Simulation summary

Compound	Space group	Case	Functional	Remark	Result	experiment
SrCd$_{2}$SnSi	I4mm, No. 107	-	r2SCAN	-	lowest optical phonon at the zone centre (negative if imaginary) -39.49 cm⁻¹	-
Tl2Pb2NpO6	C2/m	-	r2SCAN	-	energy above hull 68 meV/atom; cohesive energy 4.58 eV/atom; density 8.63 g/cm³; formation energy with spin-orbit coupling -1.681 eV/atom	-
Cs2Cu(SeO4)2·4H2O	P21/c	-	r2SCAN	-	gap slope with pressure -182 meV/GPa; computed gap slope with log volume 3.83 eV; computed least direct gap slope with log volume 3.83 eV; hydrostatic bulk modulus 21.0 GPa	-
Y$_{2}$ZnSn	P$\bar{1}$, No. 2	As$_\text{Sn}$, substitution level 1/8	PBEsol	-	substitution energy -1.00 eV	-
1T-VS$_{2}$	P$\bar{3}$m1, No. 164	double counting: fixed, kelvin: 600	PBEsol+DMFT at 600 K with a fixed double counting	-	magnetic ions' share of the states at the poorer edge of the gap by DMFT, taken as 0 if there is no gap or a wide band sets it 0.00 %	-
TaNi$_{2}$Te$_{2}$	Pnma, No. 62	-	r2SCAN+rVV10	-	volume 19.8 Å³/atom	volume = 19.68 Å³/atom (diffraction)
Sc$_{2}$PtCuGa$_{4}$	Amm2, No. 38	-	r2SCAN	-	field gradient Vzz (Cu) 2.01 ×10²¹ V/m²; field gradient's asymmetry (Cu) 0.14; quadrupole coupling size (Cu) 10.7 MHz; highest NQR line (Cu) 5.36 MHz	-
K$_{3}$Li$_{2}$Ba$_{3}$Al$_{4}$O$_{2}$(BO$_{3}$)$_{6}$F	P$\bar{6}$2c, No. 190	-	r2SCAN	-	electron effective mass 0.53 m_e	-
Ba$_{3}$(AsO$_{4}$)$_{2}$	R$\bar{3}$m, No. 166	As$_\text{i}$	r2SCAN with HSE06 band edges	-	zero phonon line (electron capture at charge +3) 3.41 eV; relaxation energy (electron capture at charge +3) 2.36 eV; mean phonon energy (electron capture at charge +3) 36 meV; lower bound on the Huang Rhys factor (electron capture at charge +3) 66.4; emission peak if radiative (electron capture at charge +3) 1.05 eV	-
Ti$_{6}$WSn	Amm2, No. 38	-	r2SCAN	-	formation energy -0.12 eV/atom	-
Cs4KMg3F12	Im-3m	-	r2SCAN	-	magnetic moment 0.05 μB/atom	-
Au$_{2}$AlSn	P2$_{1}$/m, No. 11	-	r2SCAN	-	interband ε2 (0.5 eV) 104; interband ε2 (0.75 eV) 84; interband ε2 (1 eV) 65; interband ε2 (1.25 eV) 48; interband ε2 (1.5 eV) 39; interband ε2 (2 eV) 25	-
Tb2Ti2O5S2	I4/mmm	Zr on Tb's site, in the growth that favours it most	r2SCAN with HSE06 band edges	-	formation energy with Fermi level at valence band top (charge +1) -1.28 eV; formation energy with Fermi level at valence band top (charge 0) 0.60 eV	-
YIn3 on GaN(10-10)	-	-	r2SCAN with HSE06 band edges	this method failed its lab check	electron barrier 1.01 eV; hole barrier 2.14 eV	-
Co$_{3}$CuSb$_{12}$	R$\bar{3}$, No. 148	-	r2SCAN	-	states at the Fermi level 0.28 per eV per atom	-
FeCo$_{4}$Ni$_{8}$	C2/m, No. 12	-	r2SCAN+SOC	-	spin magnetisation 1.33 T	-
ScHf3Fe4	R-3m	-	r2SCAN	-	shear modulus 98.0 GPa; Young's modulus 247 GPa; Poisson ratio 0.26; density 11.1 g/cm³; hydrostatic bulk modulus 171 GPa; universal anisotropy index 0.31	-
Sc3AlO6	R-3	-	r2SCAN	-	percent change of axes for 1 percent of volume (a) 0.30; percent change of axes for 1 percent of volume (c) 0.40	-
Ag$_{4}$CuNiSn$_{2}$	Pm, No. 6	+0.5% strain applied along the [100] axis	r2SCAN	-	volume 17.1 Å³/atom	-
NiAl3Ge3	P4/nmm	-	r2SCAN	-	formation energy -0.03 eV/atom	-
Se$_{0.33}$Te$_{0.27}$As$_{0.2}$Ge$_{0.2}$ glass	-	-	r2SCAN+rVV10	a learned potential made the glass	harmonic heat capacity (500 K) 0.272 J/(g K); harmonic heat capacity (600 K) 0.274 J/(g K)	-
Al4GeO8	C2/m	Mg on Al's site, site 4i at 0.24 0 0.64	r2SCAN with HSE06 band edges	further charges may be stable	emission width at 300 K (electron capture at charge 0) 0.78 eV	-
LiRh$_{2}$In	Fm$\bar{3}$m, No. 225	-	HSE06	-	lowest optical phonon at the zone centre (negative if imaginary) 163.9 cm⁻¹	-
Pd5Pt5Al2	C2/m	-	r2SCAN	-	states at the Fermi level per eV per atom of its element (Pd 4d) 0.69; states at the Fermi level per eV per atom of its element (Pt 5d) 0.79; states at the Fermi level per eV per atom of its element (Al 3p) 0.13	-